DFT results

Within r²SCAN, monoclinic BaMg9In3 in C2/m, monoclinic is found to have an interband ε2 (0.5 eV) of 109, an interband ε2 (0.75 eV) of 79, an interband ε2 (1 eV) of 55, an interband ε2 (1.25 eV) of 49, an interband ε2 (1.5 eV) of 38 and an interband ε2 (2 eV) of 20.

Within HSE, IrCdTlH6 in P312 is found to have a calculated band gap of 2.2 eV.

Within r²SCAN, tetragonal Hf4NbSn3 in I4/mcm, tetragonal is found to have a mean interband ε2 from 800 to 2500 nm of 31.

monoclinic ordered Ge2.5Si1.5C3 in Cm, monoclinic (+2% biaxial strain in the (001) plane, other dimensions held) was studied in GGA-PBEsol (remark: doubtful: two programs disagree under PBEsol), where its energy relative to the unstrained cell equals 10.32 meV/atom.

Within rev-vdW-DF2, monoclinic In3GaAl2N6 in C2, monoclinic is found to have a mean electron effective mass of 0.14 electron masses.

Within HSE, triclinic Sr3LaBi4Cu2O12 in P1, triclinic is found to have a calculated band gap of 0.0 eV.

Within GGA-PBEsol, tetragonal Fe7Pd in I4/mmm, tetragonal (on the lattice of Fe7Ni) is found to have a density of states within about 0.2 eV of the Fermi level of 1.115 states/eV per atom, a spin polarisation near the Fermi level of 0.59 %, a largest spin moment on one atom of 2.427 μB, a magnetocrystalline anisotropy (positive for an easy axis) of -0.008 meV/atom, a magnetocrystalline anisotropy per volume (positive for an easy axis) of -0.111 MJ/m³ and an orbital moment of the most magnetic element of 0.043 μB.

Within r²SCAN, La2O2Te in P63/mmc is found to have a nearest neighbours (La–O) of 2.39 Å and a nearest neighbours (La–Te) of 3.33 Å.

tetragonal Nb5Ge3 (on the r2SCAN structure) was studied in RPA, where its formation energy equals -0.6 eV per atom.

wurtzite-stannite Ag2ZnSiS4 was studied in HSE, where its electronic permittivity equals 5.42, its refractive index equals 2.33, its birefringence equals 0.087, its reflectance below the gap equals 0.159 and its electronic polarisability equals 23.6 Å³ per formula unit.

Within r²SCAN, hexagonal AgCoS2 in P6_3/mmc, hexagonal (at 300 K) is found to have a cubic forces at classical thermal displacements percent of harmonic of 15, a four phonon percent of heat carrying phonons scattering of 18 and a tunnelling percent of conductivity of 0.00.

Within r²SCAN, the (111) surface of HfTaB2 in Amm2 is found to have a surface energy of 3.1 J/m².

Within r2SCAN+U, Mn3Cr2Ge3O12 garnet is found to have a magnetisation of 1.12 T. Measurements on Mn3Cr2Ge3O12 (Ia-3d) find a saturation moment per atom of 0.51 μB (garnet, extrapolated to 0 K; not saturated at 60 kOe).

Within r²SCAN, cuprite (cuprous oxide) is found to have a mean longitudinal polar phonon of 56 meV.

Within r²SCAN, CrB-type ThRh is found to have a reflectance (450 nm) of 51 %, a reflectance (550 nm) of 54 %, a reflectance (633 nm) of 55 % and a reflectance (650 nm) of 55 %.

tetragonal Ti2NbAu in P4/mmm, tetragonal was studied in r²SCAN, where its field gradient Vzz (Ti) equals 1.86 ×10²¹ V/m², its field gradient's asymmetry (Ti) equals 0.00, its quadrupole coupling size (Ti) equals 11.1 MHz, its highest NQR line (Ti) equals 2.39 MHz, its field gradient Vzz (Nb) equals 8.89 ×10²¹ V/m² and its field gradient's asymmetry (Nb) equals 0.00.

Within r²SCAN, hexagonal hafnium nitride in P6_3/mmc, hexagonal is found to have an interband ε2 (3 eV) of 4.9 and an interband ε2 (5 eV) of 9.7.

trigonal Rb2Hg7S8 in P-3m1, trigonal was studied in HSE, where its calculated least direct gap equals 1.35 eV.

tetragonal RuNiCuAl3 in P4mm, tetragonal was studied in GGA-PBEsol, where its lowest optical phonon at the zone centre (negative if imaginary) equals 125.8 cm⁻¹, its resistivity from phonons at 300 K (in the basal plane) equals 11.51 μΩ cm, its resistivity from phonons at 300 K (along c) equals 15.39 μΩ cm, its electron-phonon coupling constant λ equals 0.315 and its electrons' mean free path at 300 K equals 10.21 nm.

Within r2SCAN+rVV10, without spin-orbit coupling, averaged at 300 K, over all directions, cubic BaSrZnWO6 in F-43m, cubic is found to have a mean hole mass of 0.86 mₑ.

K3Bi5Cu2S10 in Pnnm was studied in r2SCAN+rVV10, where its elastic constant (C44) equals 17.0 GPa, its elastic constant (C55) equals 28.8 GPa and its elastic constant (C66) equals 17.5 GPa.

rhombohedral SrZrP2 in R3m, rhombohedral was studied in r²SCAN, where its nearest neighbours (Zr–P) equals 2.68 Å and its nearest neighbours (Sr–P) equals 3.01 Å.

Within r2SCAN+rVV10 with HSE06 band edges, a H vacancy defect in monoclinic tin(II) hydrogen phosphate in P2_1/c, monoclinic (remark: further charges may be stable) is found to have a unpaired electrons (charge 0) of 1 and a unpaired electrons (charge -1) of 0.00.

Within MS-B86bl, alpha-scandium is found to have a volume of 26 Å³ per atom. Measurements on it find a volume of 24.81 Å³/atom (diffraction).